Calculated properties

barium tantalum nitride BaTa2N4 (space group Cc, No. 9); r2SCAN; electron DOS effective mass 3.4 m_0; N_C (300 K) 1.6e+20 cm⁻³; energy separation between the two lowest conduction bands 0.00 eV; effective mass of holes 3.4 m_0; m*_DOS,h 4.0 m_0; 300 K effective density of valence-band states N_V 2e+20 cm⁻³
strontium oxide SrO2 (space group Pnma, No. 62); HSE06; high-frequency dielectric constant ε_∞ 2.83; refractive index 1.68; n_max − n_min 0.142; below-gap reflectance 0.065; electronic polarizability α_e 4.12 Å³ per formula unit
Ag4Zn3 intermetallic (space group P6/mmm, No. 191); r2SCAN; E_f 0.0 eV atom⁻¹
NbTiPd2Cu2Al2 (space group P-4m2); HSE06; density of states within about 0.2 eV of the Fermi energy 0.222 states/eV per atom
LaPb3(111) (Pm-3m) grown on Ag2SiS3(10-1) (P21/c); r2SCAN+rVV10 (remark: this method failed a lab check: work of separation); ideal work of separation (W_sep) 0.49 J/m²
HfSn2S5Se (space group Cm, No. 8), P = 1.5 GPa; HSE06; computed minimum direct band gap 1.834 eV
lanthanum zinc silicide LaZnSi (space group Cmcm, No. 63); HSE06; computed E_gap 0.0 eV
Pb4Cd2Se3STe2 (space group Cm, No. 8); r2SCAN; average volume per atom 28 Å³ per atom
erbium nickel silicide ErNi2Si2 (space group I4/mmm, No. 139); r2SCAN; average volume per atom 15 Å³ per atom; vs experiment: volume = 14.84 Å³/atom (295 K, diffraction)
lithium cobalt rhodium oxide Li2CoRh2O6 (space group C2/m, No. 12); r2SCAN+U; conduction-band effective mass along b 2.6 m_0
ordered MgHf0.5Ti0.5 (space group R3m, No. 160); r2SCAN; density of states at the Fermi energy 0.49 per eV per atom
strontium cobalt boride SrCoB (space group P4/nmm, No. 129); r2SCAN; ħω_max 81 meV
Ba4ScRu3O12 (space group R-3m); r2SCAN; barium 5p occupation number per atom 5.9; barycentre of the filled part of the Ba 5p band referenced to the valence band edge E_v -12.09 eV; scandium 3d occupation number per atom 1.3; barycentre of the filled part of the Sc 3d band referenced to the valence band edge E_v -3.98 eV; ruthenium 4d occupation number per atom 5.8; barycentre of the filled part of the Ru 4d band referenced to the valence band edge E_v -4.30 eV
Ca6AgGa intermetallic (space group I4/mmm, No. 139); r2SCAN; wavelength at the reflectance minimum 400 nm; minimum reflectance of the dip 36 %
lithium gadolinium tungsten oxide LiGdW2O8 (space group P2/c, No. 13); r2SCAN shifted to the HSE06 gap; long-wavelength index of refraction 2.08; high-frequency dielectric constant ε_∞ 4.34; refractive index at 589 nm 2.13; Δn(λ → ∞) 0.102; birefringence value (Δn) at λ = 589 nm 0.111; Abbe no. 31
Th3P4-type Nd3Te4; r2SCAN+rVV10; elastic constant C11 92.5 GPa
lithium tin fluoride Li2SnF6 (space group P42/mnm, No. 136); r2SCAN; 298 K rms displacement ⟨u_c²⟩^(1/2) of lithium atoms 0.114 Å; root-mean-square displacement of lithium perpendicular to the c axis at 298 K 0.132 Å; 298 K rms displacement ⟨u_c²⟩^(1/2) of tin atoms 0.078 Å; root-mean-square displacement of tin perpendicular to the c axis at 298 K 0.083 Å; 298 K rms displacement ⟨u_c²⟩^(1/2) of fluorine atoms 0.104 Å; root-mean-square displacement of fluorine perpendicular to the c axis at 298 K 0.117 Å
CaTiF6 (space group Fm-3m); r2SCAN; total (electronic + ionic) dielectric constant 6
V5WMo6 intermetallic (space group Immm, No. 71); r2SCAN; computed E_gap 0.0 eV
Ru5CoNi intermetallic (space group R3m, No. 160); PET-OMat-S (machine-learned potential); average volume per atom 13 Å³ per atom
samarium nickel antimonide SmNiSb2 (space group P4/nmm, No. 129); r2SCAN; worst-axis ρ_0λ 39.5 ×10⁻¹⁶ Ω m²
HfIn6 intermetallic (space group Fm-3m, No. 225); MACE-MPA-0 (machine-learned potential); softest optical mode frequency at q = 0 (negative if unstable) 31.67 cm⁻¹
MgTiF6 (space group R-3); r2SCAN+rVV10; E_f -3.8 eV atom⁻¹
Nd4MnOSe6 (space group P63mc); r2SCAN; neodymium 5d occupation number per atom 1.6; barycentre of the filled part of the Nd 5d band referenced to the valence band edge E_v -2.79 eV; manganese 3d occupation number per atom 5.3; barycentre of the filled part of the Mn 3d band referenced to the valence band edge E_v -2.92 eV; oxygen 2p occupation number per atom 4.8; barycentre of the filled part of the O 2p band referenced to the valence band edge E_v -3.93 eV
vanadium germanide VGe2 (space group I4/mmm, No. 139); PBEsol; average volume per atom 14 Å³ per atom
BaPt2Ga4 intermetallic (space group Immm, No. 71); r2SCAN; λ_ep 0.39; relative contribution of the three lowest phonon branches to λ 32 %; critical temperature for superconductivity 0.19 K; superconducting Tc from anisotropic theory 0.21 K; Tc (McMillan) 0.22 K; Allen–Dynes T_c 0.23 K
YSc3Cu4 (space group P4/mmm), Nb substituting for Sc (site 3 of 3), 1 in 12; HSE06; substitution energy E_sub 1.4 eV
uranium nickel silicide UNi2Si2 (space group I4/mmm, No. 139); r2SCAN; unscreened plasma frequency 3.34 eV; root-mean-square Fermi velocity 3.34 ×10⁵ m/s; product of resistivity and mean free path 16.7 ×10⁻¹⁶ Ω m²; minimum plasma frequency 2.45 eV; maximum Drude plasma frequency 3.70 eV; figure of merit ρλ along the optimal transport axis 13.4 ×10⁻¹⁶ Ω m²
Cs5P2Br2 (space group Cmce, No. 64); r2SCAN+rVV10; formation energy relative to the convex hull 20 meV atom⁻¹; atomisation energy per atom 2.74 eV atom⁻¹; density 4.05 g cm⁻³
AuSbF6 (space group P-1, No. 2); r2SCAN; E_f -2.0 eV atom⁻¹
Hf4ZrC4N (space group R3m, No. 160); r2SCAN; unit-cell parameter a 3.279 Å; unit cell dimension c 40.08 Å
2H-NbS2, (0001) biaxial strain, ε = +1.2%; rVV10; average volume per atom 20 Å³ per atom